Calculations on YCoFeO5 (P21/c) with r2SCAN+U yield an energy above hull of 8 meV/atom and a density of 5.41 g/cm³.
With r2SCAN, we obtain for PbHg2F8 (I-42m) an energy above hull of 17 meV/atom, a cohesive energy of 2.79 eV/atom, a density of 7.88 g/cm³ and a formation energy with spin-orbit coupling of -1.767 eV/atom.
Calculations on Bi4 Ge1 Te7 (P3̄m1, No. 164) with r2SCAN+rVV10 yield an energy above hull of 11 meV/atom, a cohesive energy of 2.87 eV/atom, a density of 7.44 g/cm³ and a formation energy with spin-orbit coupling of -0.160 eV/atom. Experimentally, Bi4 Ge1 Te7 (P-3m1) has a density of 7.638 g/cm³ (trigonal, calculated from lattice parameters) and a formation enthalpy of -191 kJ/mol (quantitative DTA).
Calculations on O8 P2 Rb1 Ta1 (C2/m, No. 12) with r2SCAN yield an energy above hull of 0.0 meV/atom, a cohesive energy of 5.86 eV/atom, a density of 3.98 g/cm³ and a formation energy with spin-orbit coupling of -2.675 eV/atom.
Calculations on Cs1 Rb1 S3 Ti1 (C2/m, No. 12) with r2SCAN+rVV10 yield an energy above hull of 23 meV/atom, a cohesive energy of 4.24 eV/atom and a density of 3.10 g/cm³.
With r2SCAN, we obtain for F6 Li2 Sr1 Zn1 (R3, No. 146) an energy above hull of 61 meV/atom, a cohesive energy of 4.43 eV/atom and a density of 4.13 g/cm³.
Calculations on Ag8TeSe6 (Pmn21) with r2SCAN yield an energy above hull of 47 meV/atom, a cohesive energy of 2.76 eV/atom, a density of 6.96 g/cm³ and a formation energy with spin-orbit coupling of -0.061 eV/atom.
With r2SCAN+rVV10, we obtain for Tl4HfS4 (P-1) an energy above hull of 0.0 meV/atom, a cohesive energy of 4.10 eV/atom, a density of 7.93 g/cm³ and a formation energy with spin-orbit coupling of -0.888 eV/atom.